DFT results

According to PET-OMAD-S (machine-learned potential), hexagonal AuGaO2 [P6_3/mmc, No. 194] has a bulk modulus B of 167 GPa. According to r²SCAN, trigonal ScTiVMoC4 [P3m1, No. 156] has a bulk modulus B of 268 GPa. At the r2SCAN+rVV10 level, Tl4SnTe3 [R-3m] shows a bulk modulus B of 25 GPa. According to r2SCAN+rVV10, cubic NaTaKr2Cl6 [Fm-3m, No. 225] has a bulk modulus B of 16 GPa. According to PBEsol, orthorhombic ordered Sn0.25Si0.75 [Fmm2, No. 42] (under biaxial strain of -0.5% in the (001) plane) has a bulk modulus B of 71 GPa. According to r²SCAN, trigonal Li7MgMoO6F3 [P312, No. 149] has a bulk modulus B of 93 GPa. At the r²SCAN level, orthorhombic Au2In [Pnma, No. 62] (spin-restricted) shows a bulk modulus B of 83 GPa. According to PBEsol, tetragonal Li2CN2 (lithium cyanamide) [I4/mmm, No. 139] (under biaxial strain of -3% in the (001) plane) has a bulk modulus B of 60 GPa. According to r2SCAN+rVV10, tetragonal CsNaSe [P4/nmm, No. 129] has a bulk modulus B of 22 GPa. According to PBEsol, B2NP [P-4m2] (-1% uniaxial strain along [001]) has a bulk modulus B of 237 GPa. At the r2SCAN+U level, delafossite cuprous ferrite shows a bulk modulus B of 161 GPa. As measured, it has a bulk modulus of 148 GPa (powder, high-pressure X-ray diffraction). At the PBE level, rock-salt rubidium bromide [Fm-3m, No. 225] shows a bulk modulus B of 12 GPa. Experimentally, RbBr (Fm-3m) has a bulk modulus of 13 GPa (NaCl structure, 298 K, adiabatic). At the r²SCAN level, HfNbC2 [P4/mmm] (1 + 1 superlattice) shows a bulk modulus B of 278 GPa. At the PET-OMAD-S (machine-learned potential) level, pyrite-type osmium diselenide shows a bulk modulus B of 159 GPa. At the PBEsol level, chalcopyrite silver aluminum telluride shows a bulk modulus B of 50 GPa. At the PBEsol level, AlB2-type VB2 [P6/mmm] shows a bulk modulus B of 300 GPa. As measured, it has a bulk modulus of 286 GPa. According to PET-OMAD-S (machine-learned potential), tetragonal TaIrRh2 [P4/mmm, No. 123] has a bulk modulus B of 281 GPa. According to r²SCAN, Co2Be2Si [I4/mmm] has a bulk modulus B of 208 GPa. According to PBE, zinc-blende beryllium sulfide has a bulk modulus B of 93 GPa. Experiment gives BeS (F-43m) a bulk modulus of 105 GPa. At the r²SCAN level, monoclinic ThTi2O6 (thorium titanate) [C2/m, No. 12] shows a bulk modulus B of 161 GPa. According to r2SCAN+rVV10, monoclinic K3Ag2AuBi2 [C2/m, No. 12] has a bulk modulus B of 23 GPa. According to PET-MAD-S 1.6 (machine-learned potential), TaNbN2 [P-3m1] has a bulk modulus B of 261 GPa. At the r²SCAN level, orthorhombic UReB4 [Cmmm, No. 65] (spin-restricted) shows a bulk modulus B of 285 GPa. According to r²SCAN, rhombohedral Th4Si3Te2 [R-3m, No. 166] has a bulk modulus B of 84 GPa. According to PBEsol, tetragonal TiAgMoAl5 [P4/mmm, No. 123] has a bulk modulus B of 128 GPa. At the PBEsol level, antiperovskite Sc3SnC shows a bulk modulus B of 109 GPa. According to PBEsol, orthorhombic LaPd [Cmcm, No. 63] has a bulk modulus B of 75 GPa. At the PBEsol level, MgCN2 [R-3m] (+1.2% biaxial strain in the (0001) plane) shows a bulk modulus B of 95 GPa. According to PBE, Na3AuS2 [R-3c] has a bulk modulus B of 28 GPa. At the PBEsol level, wurtzite cadmium selenide [P6_3mc, No. 186] shows a bulk modulus B of 52 GPa. When it is measured, the bulk modulus is 53 GPa (wurtzite). According to PBEsol, Sr2NH [R-3m] has a bulk modulus B of 44 GPa. According to r²SCAN, MgMoN2 [P63/mmc] has a bulk modulus B of 264 GPa.